DFT results

SrB2C2 (space group I4/mcm), at 600 K | r2SCAN meta-GGA | third-order anharmonic force in classically sampled thermal configurations as a percent of the harmonic force: 17 | four-phonon percentage of the total scattering rate of heat-carrying phonons: 9 | percentage contribution of tunneling to thermal conductivity: 3
Li-Y-Ga compound LiYGa4 (space group P-6m2) | r2SCAN meta-GGA | electric field gradient Vzz at Li: 0.00 ×10²¹ V/m² | electric field gradient Vzz at Y: 0.55 ×10²¹ V/m² | ηQ(Y): 0.00
Ag-Au compound Ag6Au (space group R-3m) | r2SCAN meta-GGA | unscreened Drude plasma energy: 8.33 eV | minimum principal-axis bare plasma energy ħω_p,min: 8.25 eV | −ε′/ε″ (633 nm): 11 | total solar absorptance of an opaque surface: 9 % | T_vis of a 10 nm film: 59 % | spectral extent of optical hyperbolicity: 0.00 eV
Rb3NpGe2O8 (space group C2/m) | r2SCAN+U | ΔEf: -2.30 eV/atom
indium aluminum antimonide (InAlSb2) (space group I-42d) | r2SCAN+rVV10 | theoretical density: 5.05 g cm⁻³ | formation energy with respect to competing phases: -2 meV per atom | E_coh per atom: 3.22 eV/atom
CdInPSe (space group R3m) | r2SCAN + SOC | spin-orbit split-off energy: 0.19 eV | valence-band spin splitting: 1 meV | spin-orbit-induced spin splitting in the conduction band: 0.00 meV
sodium gallium chromium oxide (Na2GaCrO4) (space group P2/m) | r2SCAN+U | electron effective mass along [010]: 1.1 m_e | effective mass of electrons at an angle of 2° to the crystallographic a axis: 1.2 m_e | electron mass 2° off the ab-plane normal: 8.2 m_e
RuPtAl2 (space group P4/mmm) | r2SCAN meta-GGA | average Bader charge of Ru: -1.92 e | average Bader charge of Pt: -2.39 e | average Bader charge of Al: 2.16 e
NiCo(PO4)2 (space group P21/m) | r2SCAN+U | electric field gradient Vzz at Ni: 1.77 ×10²¹ V/m² | ηQ(Ni): 0.40 | size of the Ni NMR quadrupolar coupling CQ: 6.94 MHz | highest-frequency Ni NQR line: 3.56 MHz | electric field gradient Vzz at Co: 17.9 ×10²¹ V/m² | ηQ(Co): 0.59
Cs4CuAuAs2 (space group C2/m) | r2SCAN+rVV10 | hole effective mass along b: 0.88 m_e | hole band mass in a direction inclined at 4° to [001]: 1.4 m_e | hole effective mass at 4 degrees from the direction perpendicular to the bc plane: 4.1 m_e
HfFeBC (space group P4/nmm) | r2SCAN meta-GGA | G-modulus: 133 GPa | Young's modulus: 336 GPa | Poisson's ratio: 0.26 | theoretical density: 10.1 g cm⁻³ | bulk modulus: 231 GPa | Ranganathan–Ostoja-Starzewski anisotropy index: 0.63
Na2LiMnBr6 (space group P1) | r2SCAN+U+rVV10 | energy above the hull (EAH): 70 meV per atom | theoretical density: 3.72 g cm⁻³
Sr3SiO5(101) grown on SrSe(100) | r2SCAN+rVV10 with HSE06 band edges | valence band lineup (Sr3SiO5 measured from SrSe): -1.26 eV | conduction band lineup (Sr3SiO5 measured from SrSe): 1.42 eV
yttrium iron iridium silicide (Y2FeIrSi2) (space group P-4m2) | r2SCAN meta-GGA | resistivity–mean free path product along the worst axis: 33.3 ×10⁻¹⁶ Ω m² | current spin polarization: 13 %
Pb4Ga4GeS12 (space group P-421c) | AM05 | a-axis length: 12.788 angstrom | cell parameter along the c axis: 6.151 angstrom [experiment: a = 12.673, c = 6.128 Å]
bismuth nickel oxide (Bi3Ni3O11) (space group Pn-3) | r2SCAN meta-GGA (remark: the magnetic order is undecided) | largest site-resolved magnetic moment: 0.11 μB | volume magnetization μ0M: 0.06 T | energy of the lowest non-ferromagnetic order relative to the ferromagnetic state: 3 meV per magnetic atom
Ni3Ti-type HfPt3 | r2SCAN meta-GGA | ε2^inter(3 eV): 29 | ε2^inter(5 eV): 12
C12H14O4S (space group P21) | r2SCAN+rVV10 | energy above the hull (EAH): 191 meV per atom | E_coh per atom: 4.79 eV/atom | theoretical density: 1.47 g cm⁻³
ZrPt7Si2 (space group I4/mmm) | r2SCAN meta-GGA | elastic modulus c11: 336 GPa | elastic modulus c12: 214 GPa | elastic modulus c13: 160 GPa | elastic modulus c33: 371 GPa | elastic modulus c44: 76.9 GPa | elastic modulus c66: 140 GPa
SnGeTe2 (space group R3m) | r2SCAN+rVV10 | G-modulus: 24 GPa | Young's modulus: 58 GPa
CsAgSnCl6 (space group P312) | r2SCAN+rVV10 | electric field gradient Vzz at Sn: -0.34 ×10²¹ V/m² | ηQ(Sn): 0.00 | electric field gradient Vzz at Cl: 16.5 ×10²¹ V/m² | ηQ(Cl): 0.35 | size of the Cl NMR quadrupolar coupling CQ: 32.7 MHz | highest-frequency Cl NQR line: 16.7 MHz
francium cobalt chromium sulfide (Fr2CoCrS4) (space group Fddd) | r2SCAN+rVV10 | energy above the hull (EAH): 0.0 meV per atom | theoretical density: 4.82 g cm⁻³ | heat of formation with spin-orbit effects included: -1.033 eV/atom
YbAs (space group Fm-3m) | r2SCAN, corrected for spin-orbit coupling | ΔEf: -1.46 eV/atom [experiment: formation enthalpy -61.8 kcal/mol, or -1.34 eV/atom (NaCl structure)]
copper hafnium telluride (Cu2HfTe3) (space group C2/m), Hf-site Al, in the growth that favours it most | r2SCAN with HSE06 band edges | formation energy E_f of the defect with charge 0 for a Fermi level at the top of the valence band: 0.77 eV | formation energy E_f of the defect with charge -1 for a Fermi level at the top of the valence band: 0.79 eV